Calculated properties

compound  space group  theory  atomic volume [Å³/atom]  expt.
TiPt4Al3  I4/mmm  DFT-HSE06  14.7  -
cubic Rb₂KInF₆  -  DFT-r2SCAN  19.0  volume 18.78 Å³/atom (298 K, diffraction)
HgTeSe₂  #12  r²SCAN+rVV10  27.4  -
ZnSbAsO6  P-31c  DFT-r2SCAN  10.8  -
Sr3Ir  Cmcm  DFT-r2SCAN  36.6  -
SrMgCdCl₆  #163  r²SCAN+rVV10  25.9  -
MnNiZn₂  #139  DFT-r2SCAN  12.8  -
La₄O₄Se₂S  #38  DFT-r2SCAN  20.7  -
FeTiSbO₆  #102  r²SCAN+U  10.9  -
Zr₂GaN  #194  DFT-r2SCAN  16.1  -
RbNaZnSe2  C2/c  DFT-r2SCAN  28.8  -
AgAu₅Bi  #123  DFT-r2SCAN  20.4  -
LiO₂  #58  DFT-PBEsol  8.4  volume 9.61 Å³/atom (diffraction)
ZrPd₂Zn  #194  DFT-PBEsol  16.6  -
VGe2  Fddd  DFT-r2SCAN  15.7  -
Mg₆Sn₅P₁₂  #217  DFT-r2SCAN  27.3  -